DFT results

DFT (PBEsol) gives Al₂Ga₂PSb₃ [No. 38] a Voigt–Reuss–Hill shear modulus of 30.96 GPa, an isotropic Young's modulus in the Voigt–Reuss–Hill (VRH) scheme of 78.77 GPa, a highest zone-center phonon frequency of the computed cell of 379.9 cm⁻¹, a Poisson's ratio ν_H in the Hill approximation of 0.272, a calculated Vickers hardness (empirical relation) of 4.676 GPa and a v_L (polycrystal) of 4.638 km s⁻¹.
r2SCAN meta-GGA predicts that AlIrU [No. 189] has a V/N of 19.0 Å³ per atom.
r2SCAN meta-GGA gives the Ga₄O₈Ti(201̄) surface [No. 12] (outermost layer O, subsurface Ga, from the bulk band edges) a surface ionization potential (IP) of 9.01 eV.
r2SCAN+U predicts that NbNi₂O₅ [No. 2] has a ΔH_f of -1.81 eV atom⁻¹.
r2SCAN meta-GGA gives Fe₆MgSn₆ [No. 191] a total magnetic moment per atom of 0.00 μ_B/atom.
r2SCAN meta-GGA gives NaO₇V₃ [No. 62] a density ρ of 3.49 g/cm^3, a ΔE vs. competing phases of 38 meV/atom and an E_coh per atom of 5.73 eV atom⁻¹.
r2SCAN meta-GGA gives CuHfRu₂ [No. 123] an elastic tensor component C13 of 193.5 GPa, an elastic tensor component C33 of 274.7 GPa, an elastic tensor component C44 of 131.3 GPa, a Poisson's ratio ν_H in the Hill approximation of 0.322, a v_L (polycrystal) of 5.180 km s⁻¹ and a shear sound speed (polycrystalline) of 2.653 km s⁻¹.
r2SCAN meta-GGA predicts that B₂Ca₃GePd₉ [No. 164] has a L* of 78, an a* coordinate in CIELAB color space of -2, a CIELAB b* of 2 and a chroma (C*_ab) of 3.
MACE-MPA-0 (machine-learned potential) gives Au₂KRbSe₂ [No. 38] a V/N of 33.8 Å³ per atom.
SCAN gives CMo₃NTi [No. 44] a density of states N(E) averaged over approximately E_F ± 0.2 eV of 0.456 states/eV per atom.
r2SCAN+D4 predicts that orpiment (As2S3) [P21/c] has a ΔH_f of -0.17 eV atom⁻¹. As measured, As2S3 (P21/c) has a formation enthalpy of -91.61 kJ/mol (298 K, fluorine bomb calorimetry).
DFT-LDA predicts that 1T''-vanadium ditelluride (remark: doubtful: it includes the strain energy of another functional's geometry) has a ΔH_f of -0.31 eV atom⁻¹.
r2SCAN + SOC predicts that Ag₂GeHgTe₄ [No. 82] (remark: The undoped crystal's own electrons and holes change the coefficient by 10 μV/K or more up to 10¹⁹ per cm³ at 300 K, up to 10¹⁹ at 600 K and up to 10²⁰ at 900 K, and the second set's often at heavier doping and lower temperature too. Those values, of which some even have their sign reversed, hang on the gap, and on giving electrons and holes the same relaxation time. r2SCAN usually makes a gap too narrow. HSE06 gives these bands a gap of 0.33 eV) has an a-axis Seebeck coefficient α_a (undoped, T = 300 K) of -70 μV/K, an a-axis Seebeck coefficient α_a (undoped, T = 600 K) of -78 μV/K, an a-axis Seebeck coefficient α_a (undoped, T = 900 K) of -69 μV/K, a thermoelectric power of the undoped crystal parallel to the c axis at room temperature of -62 μV/K, a thermoelectric power of the undoped crystal parallel to the c axis at 600 K of -51 μV/K and a thermoelectric power of the undoped crystal parallel to the c axis at 900 K of -3 μV/K.
r2SCAN+rVV10 gives H₂ILa [No. 164] a V/N of 20.8 Å³ per atom.
r2SCAN meta-GGA predicts that Ca₅Pd₄ [No. 12] has a ΔH_f of -0.62 eV atom⁻¹.
r2SCAN meta-GGA gives Ga₂MgN₄Sn [No. 121] a maximum phonon frequency of 720 cm⁻¹, a maximum ω_LO(Γ) of 720 cm⁻¹, a centroid of the phonon DOS of 405 cm⁻¹, an equivalent Debye temperature for the first phonon frequency moment of 777 K, a largest gap in the vibrational density of states (VDOS) of 144 cm⁻¹ and a zero-point energy (ZPE) of 75.3 meV/atom.
r2SCAN+U predicts that O₄Ti₂V [No. 43] (remark: without scattering by spins) has a κ_L along a at room temperature (BTE, r2SCAN+U) of 9.66 W/m-K, a κ_lat,b (300 K, BTE, r²SCAN+U) of 8.41 W/m-K, a κ_ph ∥ c (300 K, BTE, r2SCAN with Hubbard U) of 12.86 W/m-K, a largest eigenvalue of κ_lat (r2SCAN+U, phonon BTE, T = 300 K) of 12.86 W/m-K and an orientation-averaged κ_ph at room temperature with all elements monoisotopic (Boltzmann transport, r2SCAN with a Hubbard U correction) of 10.37 W/m-K.
r2SCAN+rVV10 with HSE06 band edges gives rhombohedral BaTiO₃(112̄0)/cubic PbS(100) a valence-band offset (film minus the substrate) of -2.50 eV.
r2SCAN+rVV10 predicts that a-Al₂₀.₈La₁₄.₉Zr₃.₅O₆₀.₇ (remark: a learned potential made the glass) has a harmonic c_V at 100 K of 0.189 J g⁻¹ K⁻¹, a harmonic c_V at 150 K of 0.285 J g⁻¹ K⁻¹, a harmonic c_V at 200 K of 0.361 J g⁻¹ K⁻¹, a harmonic c_V at 250 K of 0.420 J g⁻¹ K⁻¹, a harmonic c_V at room temperature of 0.464 J g⁻¹ K⁻¹ and a harmonic c_V at 400 K of 0.523 J g⁻¹ K⁻¹.
dielectric-dependent PBE0 predicts that GaN covered by a-Hf₀.₆Mg₀.₄O₁.₆ (remark: a learned potential made the glass) has a theoretical insulator bandgap E_g of 6.239 eV.
r2SCAN+rVV10 gives Fm-3m ErSb(100) on Pm-3m RbHgF3(100), fit 4 a minimum atom–atom distance between film and substrate of 2.04 angstrom and an interface dipole (ID) of 0.0389 eV.
r2SCAN+U gives Co₃Mn₃O₁₆Sb₂ [No. 1] a VB1–VB2 splitting in the spin channel of the VBM of 0.05 eV.
r2SCAN with HSE06 band edges predicts that Zn replacing Li (Zn(Li)) in lithium carbodiimide (Li₂CN₂) [No. 139] (growth conditions most conducive to defect formation) has a ΔE_f(q = +1) with the Fermi energy at the VBM of -1.03 eV and a ΔE_f(q = -1) with the Fermi energy at the VBM of 6.23 eV.
r2SCAN meta-GGA gives the Bi 4f core level of Ba2BiCoO6 [I4/mmm] (reference: bismuth, in space group 166) a core-level-to-VBM binding energy difference of 157.10 eV, a core-level shift (CLS) of 0.10 eV, an initial-state CLS of -0.52 eV and a screening contribution to ΔE_B of 0.62 eV.
r2SCAN and r2SCAN+rVV10 predicts that Al₂MgSe₄ [No. 166] has an ε(0) of 8.2.
r2SCAN meta-GGA predicts that InSc₂Zn₃ [No. 69] has a V/N of 18.5 Å³ per atom.
HSEsol predicts that BaCd₁₈Se₃₆Zn₁₇ [No. 82] has a V/N of 25.5 Å³ per atom.
r2SCAN+U predicts that Ba₂O₁₀P₂Pu [No. 12] has an average atomic basin volume of barium from Bader analysis of 24.9 Å^3, an average atomic basin volume of plutonium from Bader analysis of 14.4 Å^3, an average atomic basin volume of phosphorus from Bader analysis of 2.9 Å^3 and an average atomic basin volume of oxygen from Bader analysis of 16.3 Å^3.
HSE06 hybrid DFT predicts that a configurationally random alloy of Bi₂Te₂Se₀.₁₃₃S₀.₈₆₇ [No. 166] has a theoretical band gap bowing parameter of 0.16 eV.
r2SCAN with HSE06 band edges predicts that P replacing C (P(C)) in 24R-silicon carbide [No. 160] (3a site at x = 0, y = 0, z = 0.11, growth conditions giving the lowest defect formation energy) has a ΔE_f(q = +1) with the Fermi energy at the VBM of -0.07 eV and a ΔE_f(q = 0) with the Fermi energy at the VBM of 2.47 eV.
HSE06 hybrid DFT predicts that a configurationally random alloy of PbₓLa₁₋ₓTe (x = 0.733) [No. 225] (remark: The cell didn't keep the structure that is given, since its atoms moved up to 1.1 Å from their sites, so its values are those of a distorted form) has a theoretical band gap E_g of 0.21 eV.
r2SCAN meta-GGA predicts that Ge₂RhU [No. 71] has a rhodium electric field gradient (V_zz) of -5.12 ×10²¹ V/m² and a quadrupole asymmetry parameter for rhodium of 0.87.